{"formula": "FeMoO5", "sg": "Cm", "xc": "r2SCAN", "volume per atom [Å^3/atom]": 18.8}
{"formula": "YSbTe", "sg": "P4/nmm", "xc": "PBE", "magnetic moment [Bohr magnetons per atom]": 0.00}
{"formula": "AlRuReO6", "sg": "P42nm", "xc": "PET-OMAD, quasi-harmonic to first order (on a structure that the potential relaxed and DFT didn't)", "mean linear thermal expansivity at 300 K calculated with a machine-learned force field (MLFF) [ppm/K]": 5.0, "average linear CTE (300–1000 K, MLIP) [ppm/K]": 6.8, "MLIP-predicted mode-averaged Gruneisen parameter at T = 300 K": 1.21, "linear thermal expansion coefficient along the a axis at 300 K from a machine-learning potential [ppm/K]": 2.3, "MLIP-predicted axial thermal expansion coefficient α_b at 300 K [ppm/K]": 2.3, "coefficient of linear thermal expansion parallel to c at 300 K (machine learning force field) [ppm/K]": 10.5}
{"formula": "quartz-type boron arsenate", "sg": "P3121, No. 152", "xc": "PBE", "volume per atom [Å^3/atom]": 10.8, "lab value": "volume 10.25 Å³/atom (diffraction)"}
{"formula": "GeSiHI", "sg": "P3m1, No. 156", "xc": "r2SCAN", "formation energy [eV per atom]": -0.03}
{"formula": "cadmium(II) chromate", "sg": "Pmn21, No. 31", "xc": "r2SCAN+rVV10", "calculated density [g/cm^3]": 4.81, "cohesive energy (E_coh) [eV per atom]": 4.45, "lab value": "CdCrO4 (phase not stated): density 4.5 g/cm³"}
{"formula": "K2PtO3", "sg": "C2/m, No. 12", "xc": "HSE06", "computed lowest direct bandgap [eV]": 2.66}
{"formula": "Ti3CN2", "sg": "P-3m1, No. 164", "xc": "r2SCAN", "D(E) averaged from about 0.2 eV below to about 0.2 eV above E_F [states/eV per atom]": 0.378}
{"formula": "P2O2Cl2F2", "sg": "P21/m, No. 11", "xc": "r2SCAN+rVV10", "volume per atom [Å^3/atom]": 18.9}
{"formula": "L12 Pd3Sn", "sg": "Pm-3m", "xc": "PBEsol", "formation energy [eV per atom]": -0.54}
{"formula": "RbLa2PaO6", "sg": "P-3m1, No. 164", "case": "temperature: 300", "xc": "r2SCAN", "κ_L along the highest-κ direction at 300 K (r2SCAN, BTE) [W m-1 K-1]": 5.88, "lattice thermal conductivity along the least conductive direction at 300 K (r2SCAN) [W m-1 K-1]": 1.51, "κ_L,max/κ_L,min (r2SCAN, 300 K)": 3.9, "Tr(κ_L)/3 of the isotopically pure material at 300 K (BTE, r2SCAN functional) [W m-1 K-1]": 4.43, "mode-averaged phonon linewidth normalized by frequency at 300 K with the r2SCAN meta-GGA [%]": 2.5, "coherence fraction κ_C/(κ_P + κ_C) at 300 K from r2SCAN BTE calculations [%]": 7}
{"formula": "Cs3NiO2(O2)", "sg": "P-1, No. 2", "xc": "r2SCAN+U", "calculated density [g/cm^3]": 4.83, "energy relative to the most stable decomposition products [meV atom⁻¹]": 35, "density of states at the Fermi level [per eV per atom]": 0.33}